CoVB in Pnma, no. 62 / DFT (PBEsol) / V/N: 9.2 Å³ per atom
B3 BeTe / DFT (PBEsol) / V/N: 22.0 Å³ per atom
MgAg in R-3m / DFT-LDA / V/N: 16.9 Å³ per atom [measured: MgAg (Pm-3m): volume 16.85 Å³/atom (diffraction)]
PbSnSe$_2$ in P4/mmm, no. 123 / PET-OMAD-S (machine-learned potential) / V/N: 27.4 Å³ per atom
ThB2C2 in P4/mbm / r2SCAN meta-GGA / V/N: 11.1 Å³ per atom
BeMg in Pmma, no. 51 / DFT (PBE) / V/N: 14.8 Å³ per atom
CsN$_3$ in C2/m, no. 12 / r2SCAN meta-GGA / V/N: 21.2 Å³ per atom
KV4O8 in C2/m / r²SCAN+U / V/N: 11.2 Å³ per atom [measured: KV4O8 (I4/m): volume 11.13 Å³/atom (diffraction)]
ordered Ba$_{0.5}$Sr$_{0.5}$TiO$_3$ in Fm$\bar{3}$m, no. 225 / rigid-ion Morse (force field) / V/N: 12.5 Å³ per atom
Ni$_2$PtPdCo$_2$Fe$_2$ in Pmmm, no. 47, periodic 1/1 multilayer / DFT (PBEsol) / V/N: 11.8 Å³ per atom
NiBaC$_2$ in P4/mmm, no. 123 / r2SCAN meta-GGA / V/N: 21.2 Å³ per atom
tetragonal TlSe / HSE06 hybrid DFT / V/N: 29.6 Å³ per atom [measured: volume 28.02 Å³/atom (diffraction)]
InTlAc$_2$La$_4$ in I4/mmm, no. 139 / r²SCAN+rVV10 / V/N: 33.7 Å³ per atom
ordered Si$_{0.5}$Ge$_{0.5}$ in P$\bar{3}$m1, no. 164, (0001) biaxial strain, ε = +1% / GFN1-xTB (tight binding) / V/N: 23.4 Å³ per atom
NbLaRa$_2$O$_6$ in C2/m, no. 12 / HSE06 hybrid DFT / V/N: 16.6 Å³ per atom
NaSbTe$_2$ in Fd$\bar{3}$m, no. 227 / r2SCAN meta-GGA / V/N: 31.6 Å³ per atom
FeNiB2 in Pmc21 / DFT (PBE) / V/N: 7.9 Å³ per atom
Y$_2$Te$_3$ in P$\bar{3}$m1, no. 164 / r²SCAN+rVV10 / V/N: 35.1 Å³ per atom
LaKS$_2$ in R$\bar{3}$m, no. 166 / r2SCAN meta-GGA / V/N: 29.2 Å³ per atom [measured: volume 28.79 Å³/atom (300 K, diffraction)]
gamma-AgMgSb / DFT-LDA / V/N: 21.9 Å³ per atom [measured: AgMgSb (I-4c2): volume 22.27 Å³/atom (diffraction)]
ZnHgZr in P6$_3$mc, no. 186 / DFT (PBEsol) / V/N: 18.7 Å³ per atom
RuCoBaSb$_2$ in I$\bar{4}$m2, no. 119 / DFT (PBEsol) / V/N: 23.3 Å³ per atom
La$_2$O$_2$Se in P$\bar{3}$m1, no. 164, under uniaxial strain of +0.75% in the [0001] direction / PET-MAD-S 1.6 (machine-learned potential) / V/N: 20.7 Å³ per atom [measured: unstrained La2O2Se (P-3m1): volume 20.44 Å³/atom (diffraction)]
In$_2$CuAg in P$\bar{3}$m1, no. 164 / PET-OMat-S (machine-learned potential) / V/N: 21.6 Å³ per atom
GePoO4 in I41/amd / r2SCAN meta-GGA / V/N: 13.3 Å³ per atom
Cs$_2$GeI$_4$ in Fmm2, no. 42 / r²SCAN+rVV10 / V/N: 46.2 Å³ per atom
Cu3Au-type Ir$_3$Hf, (001) biaxial strain, ε = -1.2% / r2SCAN meta-GGA / V/N: 15.1 Å³ per atom [measured: unstrained Ir3Hf (Pm-3m): volume 15.13 Å³/atom (diffraction)]
BaBOF$_3$ in Ama2, no. 40 / r2SCAN meta-GGA / V/N: 12.9 Å³ per atom [measured: BaBOF3 (Pnma): volume 14.17 Å³/atom (diffraction)]
rock-salt SrS in Fm-3m, at 3 GPa / DFT (PBE) / V/N: 26.7 Å³ per atom [measured: SrS (Fm-3m) at ambient pressure: volume 27.27 Å³/atom (diffraction)]
Sc$_3$BBi in Pm$\bar{3}$m, no. 221 / r2SCAN meta-GGA / V/N: 20.4 Å³ per atom
BaPbBr3Cl in Pmc21 / r2SCAN meta-GGA / V/N: 31.6 Å³ per atom
AlZn in R$\bar{3}$m, no. 166 / r2SCAN meta-GGA / V/N: 15.1 Å³ per atom